Computed values

GGA-PBEsol predicts that indium scandium nitride (In2Sc3N5) (space group R3m) has a volume per atom of 14.7 Å^3/atom.
Measurements on VO2 (C2/m) find a band gap of 0.6 eV (give or take 0.1, in a phase that strain holds, at an unstated temperature, by infrared spectroscopy and ellipsometry, on a twinned crystal). HSE predicts that VO2(B) (space group C2/m) has a calculated band gap of 0.79 eV.
r²SCAN predicts that the (112) surface of η-Mn3N2 (space group I4/mmm) has a workfunction of 3.85 eV.
r2SCAN + spin-orbit coupling predicts that n-type conduction in Hf3O3N2 (space group Cmc21) has a Seebeck coefficient at 900 K and a carrier concentration of 1e+18 cm⁻³ of -784 μV/K, a Seebeck coefficient at 900 K and a carrier concentration of 1e+19 cm⁻³ of -586 μV/K, a Seebeck coefficient at 900 K and a carrier concentration of 1e+20 cm⁻³ of -388 μV/K and a Seebeck coefficient at 900 K and a carrier concentration of 1e+21 cm⁻³ of -193 μV/K.
the study of a molecule's splitting in DFT (r2SCAN, on a path from the gas that only a learned potential relaxed) predicts that the (100) face of yttrium rhodium carbide (YRh3C) (space group Pm-3m) (remark: on the YRh side of (100)) has a DFT-r2SCAN reaction barrier for H2 dissociation starting from the free molecule and clean surface of 0 eV.
DD-r2SCANH with spin-orbit coupling predicts that Y3AlSe6 (space group Cmc21) has a calculated band gap of 2.99 eV.
optPBE-vdW predicts that palladium nickel silicide (PdNi3Si4) (space group Amm2) ((100) biaxial strain, ε = +1%) has a volume per atom of 12.8 Å^3/atom.
r²SCAN predicts that Pd5Au5Al2 (space group C2/m) has a small-sphere absorption in water over the 400–700 nm range of 23 μm²/μm³ and a small-sphere absorption in water over the 700–1350 nm range of 4.7 μm²/μm³.
r²SCAN gives the Zr-Ti-Zn compound Zr3Ti2Zn (space group P4/mmm) a slope of ln(magnetic moment) vs. ln(volume) of 0.94 and a bulk modulus of 96.3 GPa.
r²SCAN predicts that KAlP4O12 (space group C2/m) (at 300 K) has a median group velocity v_g of the heat carriers of 2.2 km/s.
r2SCAN+rVV10 gives IrO2H5Cl6 (space group C2/c) an absolute local spin moment on Ir including SOC of 0.72 μB.
r2SCAN+rVV10 gives Ca2SbAs2 (space group P4/mbm) an Im ε_inter at ħω = 0.5 eV of 30, an Im ε_inter at ħω = 0.75 eV of 34, an Im ε_inter at ħω = 1 eV of 34, an Im ε_inter at ħω = 1.25 eV of 44, an Im ε_inter at ħω = 1.5 eV of 24 and an Im ε_inter at ħω = 2 eV of 17.
HSE predicts that Rb2NaBAs2 (space group C2/m) has a calculated E_g (direct) of 2.23 eV and a calculated fundamental gap including spin–orbit effects of 2.11 eV.
r²SCAN gives RbPaO3 (space group Pm-3m) a hull distance of 0.0 meV atom⁻¹, a cohesive energy of 6.49 eV atom⁻¹, a theoretical density of 7.19 g cm⁻³ and an E_form (SOC) of -3.377 eV atom⁻¹.
HSE gives K2NaNF6 (space group Fm-3m) a conduction-band effective mass of 1.38 mₑ.
r²SCAN predicts that an isolated In solute atom in molybdenum nitride (MoN) (space group P63/mmc) (remark: it replaces Mo; with a chemical potential of 0.0 eV for the replaced atom) has a heat of solution with respect to the pure elemental solute of 2.87 eV.
HSE gives Sr2OSe (space group P4/nmm) a calculated minimum vertical band gap of 3.472 eV.
r²SCAN gives Mg5Pt2Ag (space group Pbam) a V_zz(Ag) of -1.17 ×10²¹ V/m².
r2SCAN, from the optical spectrum predicts that Ca3In4O8 (space group I4/mmm) has a Drude plasma energy ħω_p of 3.81 eV.
r2SCAN+rVV10 predicts that silver vanadium telluride (AgV2Te4) (space group I41/amd) has an E_f of -0.37 eV atom⁻¹.
r²SCAN predicts that niobium nickel germanide (NbNi6Ge) (space group P-6m2) has a small-sphere absorption in water over the 400–700 nm range of 9.3 μm²/μm³ and a small-sphere absorption in water over the 700–1350 nm range of 3.1 μm²/μm³.
r2SCAN+rVV10 gives manganese tantalum sulfide (MnTa2S6) (space group C2/m) (T/K = 600) a 50% thermal conductivity accumulation frequency of 51 cm⁻¹ and a 90% thermal conductivity accumulation frequency of 121 cm⁻¹.
r2SCAN+rVV10 predicts that ScHCl (space group R-3m) has a V_zz(Sc) of -0.43 ×10²¹ V/m², an asymmetry parameter of the electric field gradient at Sc of 0.00, an unsigned quadrupole coupling constant (QCC) of Sc of 2.27 MHz, a highest NQR transition frequency for Sc of 0.487 MHz, a V_zz(H) of 0.10 ×10²¹ V/m² and an asymmetry parameter of the electric field gradient at H of 0.00.
r²SCAN gives NpSeF (space group P-6m2) a conduction-band effective mass of 0.38 mₑ.
WC gives indium gallium scandium nitride (InGa2Sc3N6) (space group Amm2) a calculated minimum vertical band gap of 0.275 eV.
r2SCAN+rVV10 predicts that In(SeO3)(OH) (space group P-1) has an incompressibility of 45 GPa.
Experimentally, FeS2 (Pa-3) has a formation enthalpy of -178.2 kJ/mol. r²SCAN predicts that pyrite FeS2 (space group Pa-3) has an E_f of -0.51 eV atom⁻¹.
r2SCAN+U gives CuAm2(SO4)2(TeO3)2 (space group P-1) a magnetization of 0.43 T.
r²SCAN predicts that the Sr-Cu-Pt-Ga compound SrCuPtGa2 (space group I-4m2) has a volume per atom of 19.6 Å^3/atom.
r²SCAN predicts that the Co-Ir compound Co3Ir2 (space group C2/m) has a volume per atom of 12.5 Å^3/atom.
HSE06 + spin-orbit coupling gives silver bismuth zirconium sulfide (AgBiZrS4) (space group Imma) an undoped electrical conductivity over relaxation time along the a axis at 900 K of 0.0024 ×10¹⁸ per Ω m s, an intrinsic b-axis conductivity per unit relaxation time (σ_b/τ) at T = 900 K of 0.0021 ×10¹⁸ per Ω m s and an undoped electrical conductivity over relaxation time along the c axis at 900 K of 0.0019 ×10¹⁸ per Ω m s.
r2SCAN+U predicts that the (001) face of scandium vanadium oxide (Sc2V3O8) (space group P-1) (outermost layer Sc, subsurface 2 O, from the bulk band edges) has a surface IP of 2.17 eV.